{"compound": "Rb2Sn2O3", "space_group": "R-3m", "system": "+1.2% shear strain between [1-100] and [0001]", "method": "LDA", "computed band-gap energy [eV]": 0.95}
{"compound": "Fe4HfGe2", "space_group": "P42/mnm, #136", "method": "HSE06", "computed band-gap energy [eV]": 0.00}
{"compound": "ZrFeKS3", "space_group": "Cmcm, #63", "method": "r²SCAN", "computed band-gap energy [eV]": 0.00}
{"compound": "Ag3Mn3VSe8", "space_group": "R-3m", "method": "HSE06", "computed band-gap energy [eV]": 0.00}
{"compound": "Ca2Mg2CN4", "space_group": "P63/mmc, #194", "method": "HSE06", "computed band-gap energy [eV]": 3.97}
{"compound": "CrTa4", "space_group": "I4/m, #87", "method": "HSEsol", "computed band-gap energy [eV]": 0.00}
{"compound": "NbFeMn2O6", "space_group": "R3, #146", "method": "HSE06", "computed band-gap energy [eV]": 2.76}
{"compound": "AuAgPt2", "space_group": "P2/m, #10", "system": "+2% biaxial strain in the (001) plane", "method": "HSE06", "computed band-gap energy [eV]": 0.00}
{"compound": "Ca6N3IBr2", "space_group": "P-3m1, #164", "method": "HSE06", "computed band-gap energy [eV]": 3.40}
{"compound": "Cs2RhO3", "space_group": "Cmcm", "method": "r²SCAN+rVV10", "computed band-gap energy [eV]": 0.65}
{"compound": "Mn2W5", "space_group": "C2/m", "system": "on the lattice of V2W5", "method": "r²SCAN", "computed band-gap energy [eV]": 0.00}
{"compound": "ordered Zr0.5Ti0.5Mn2", "space_group": "F-43m, #216", "method": "WC", "computed band-gap energy [eV]": 0.00}
{"compound": "In2Ti2O7", "space_group": "Fd-3m", "method": "HSE06", "computed band-gap energy [eV]": 2.06}
{"compound": "beta-Zn2V2O7", "space_group": "C2/m", "method": "HSE06", "computed band-gap energy [eV]": 3.58}
{"compound": "NaBHfO4", "space_group": "I-4, #82", "system": "on the lattice of NaBTiO4", "method": "HSE06", "computed band-gap energy [eV]": 6.20}
{"compound": "L10 FePt", "space_group": "P4/mmm", "system": "+2% uniaxial strain along [100]", "method": "r²SCAN+rVV10", "computed band-gap energy [eV]": 0.00}
{"compound": "BaSiTeO6", "space_group": "P312, #149", "method": "HSE06", "computed band-gap energy [eV]": 5.44}
{"compound": "Ti2HfS6", "space_group": "R-3, #148", "system": "on the lattice of HfZr2S6", "method": "DD-r²SCANH", "remark": "doubtful: the cells may differ in a second way, such as a distortion that only some of them made, so their differences needn't come from the stated change", "computed band-gap energy [eV]": 1.43}
{"compound": "HgGeS", "space_group": "P21/m, #11", "method": "r²SCAN+rVV10", "remark": "without spin-orbit coupling", "computed band-gap energy [eV]": 0.07}
{"compound": "SnHgBaSe4", "space_group": "Ama2, #40", "experimental value": "SnHgBaSe4 (orthorhombic): band gap 1.98 eV", "method": "r²SCAN+rVV10", "computed band-gap energy [eV]": 1.81}
{"compound": "HfMn2Si2O9", "space_group": "Cm, #8", "method": "r²SCAN+U+rVV10", "computed band-gap energy [eV]": 2.18}
{"compound": "AsSb", "space_group": "C2/m, #12", "experimental value": "AsSb (R3m): band gap 0 eV (metallic, no gap)", "method": "r²SCAN+rVV10", "computed band-gap energy [eV]": 0.00}
{"compound": "InRb2Br5", "space_group": "I4mm, #107", "method": "r²SCAN+rVV10", "computed band-gap energy [eV]": 2.85}
{"compound": "Fe3MnB4", "space_group": "Pm, #6", "method": "r²SCAN", "computed band-gap energy [eV]": 0.00}